Ni5Ru (Pmmn, No. 59)
functional: r2SCAN+SOC
magnetic anisotropy constant: 0.13 MJ/m³
magnetic hardness parameter: 0.42
bound on the energy product: 175 kJ/m³
spin magnetisation: 0.99 T

Mn2BiTe (P-6m2, No. 187)
functional: r2SCAN+SOC
magnetic anisotropy constant: -14.1 MJ/m³
magnetic anisotropy energy: -4.3 meV per magnetic atom

FeAsO4 (I-4, No. 82)
functional: r2SCAN+SOC
magnetic anisotropy constant: -0.22 MJ/m³
magnetic anisotropy energy: -0.15 meV per magnetic atom

RbLiMnTe2 (I-4m2, No. 119)
functional: r2SCAN+SOC
magnetic anisotropy constant: 0.11 MJ/m³
magnetic anisotropy energy: 0.10 meV per magnetic atom

Ti4FeRu3 (Pmmm, No. 47)
functional: r2SCAN+SOC
magnetic anisotropy constant: 0.0045 MJ/m³

ordered Zr0.75Ti0.25Fe2 (R3m, No. 160)
functional: r2SCAN+SOC
magnetic anisotropy constant: 0.033 MJ/m³
magnetic anisotropy energy: 0.0040 meV per magnetic atom
spin magnetisation: 0.94 T

CaMnBi2 (P4/nmm, No. 129)
functional: r2SCAN+SOC
magnetic anisotropy constant: 1.84 MJ/m³
magnetic anisotropy energy: 1.3 meV per magnetic atom

Nb4MnSi (P4/mcc, No. 124)
functional: r2SCAN+SOC
magnetic anisotropy constant: -0.46 MJ/m³
magnetic anisotropy energy: -0.29 meV per magnetic atom

BaMnSi (Cmcm, No. 63)
functional: r2SCAN+SOC
magnetic anisotropy constant: 0.31 MJ/m³

CrV3Se8 (R-3m)
functional: r2SCAN+SOC
magnetic anisotropy constant: 0.73 MJ/m³
magnetic anisotropy energy: 0.29 meV per magnetic atom

Ca2Mn(BO3)2 (P-1, No. 2)
functional: r2SCAN+SOC
magnetic anisotropy constant: 0.0083 MJ/m³
magnetic anisotropy energy: 0.0062 meV per magnetic atom

Ta3Mn4Al (P4/mmm)
functional: r2SCAN+SOC
magnetic anisotropy constant: -4.08 MJ/m³
magnetic anisotropy energy: -1.5 meV per magnetic atom
spin magnetisation: 0.57 T

Rh2CrIn (I4/mmm, No. 139)
functional: r2SCAN+SOC
magnetic anisotropy constant: 0.92 MJ/m³
magnetic anisotropy energy: 0.35 meV per magnetic atom

TiAgAl (Imma)
functional: r2SCAN+SOC
magnetic anisotropy constant: 0.10 MJ/m³
magnetic anisotropy energy: 0.033 meV per magnetic atom
magnetic anisotropy field: 0.79 T
magnetic hardness parameter: 1.09
bound on the energy product: 22 kJ/m³
spin magnetisation: 0.33 T

Cs2MnTe2 (Ibam)
functional: r2SCAN+SOC
magnetic anisotropy constant: 0.045 MJ/m³
magnetic anisotropy energy: 0.060 meV per magnetic atom

CoIrGe (Pnma, No. 62)
functional: r2SCAN+SOC
magnetic anisotropy constant: 1.96 MJ/m³
magnetic anisotropy energy: 0.48 meV per magnetic atom
magnetic anisotropy field: 11 T
magnetic hardness parameter: 3.55
bound on the energy product: 39 kJ/m³
spin magnetisation: 0.44 T

W2CoIr9 (P4/mmm, No. 123)
functional: r2SCAN+SOC
magnetic anisotropy constant: 1.17 MJ/m³
magnetic anisotropy energy: 1.2 meV per magnetic atom

Ni4Rh3Ir2 (C2/m, No. 12)
functional: r2SCAN+SOC
magnetic anisotropy constant: 4.62 MJ/m³
magnetic anisotropy energy: 0.55 meV per magnetic atom
magnetic anisotropy field: 19 T
magnetic hardness parameter: 3.86
bound on the energy product: 77 kJ/m³
spin magnetisation: 0.62 T

MgFeIr6 (P4/mmm, No. 123)
functional: r2SCAN+SOC
magnetic anisotropy constant: 4.24 MJ/m³

MnRuAs (P-62m, No. 189)
functional: r2SCAN+SOC
magnetic anisotropy constant: -0.71 MJ/m³
magnetic anisotropy energy: -0.20 meV per magnetic atom
spin magnetisation: 1.08 T
measured: net moment 1.32 μB/atom (from the saturation magnetisation)

Hf6CrRu5 (Immm, No. 71)
functional: r2SCAN+SOC
magnetic anisotropy constant: 0.50 MJ/m³
magnetic anisotropy energy: 0.63 meV per magnetic atom
spin magnetisation: 0.09 T

Cs2TcBr2Cl4 (C2/m, No. 12)
functional: r2SCAN+SOC
magnetic anisotropy constant: 0.083 MJ/m³
magnetic anisotropy energy: 0.14 meV per magnetic atom

FePt3 (I4/mmm, No. 139)
functional: r2SCAN+SOC
magnetic anisotropy constant: -5.01 MJ/m³
magnetic anisotropy energy: -1.8 meV per magnetic atom
spin magnetisation: 0.85 T
measured: FePt3 (chemically disordered, Fm-3m): magnetic anisotropy constant 0.006 MJ/m³ (film, uniaxial Ku, disordered by ion irradiation); FePt3 (disordered, Fm-3m): saturation moment per atom 1 μB (disordered by plastic deformation, 24.9 at.% Fe)

LaRhIrO6 (P-31c, No. 163)
functional: r2SCAN+SOC
magnetic anisotropy constant: 22.7 MJ/m³
magnetic anisotropy energy: 8.6 meV per magnetic atom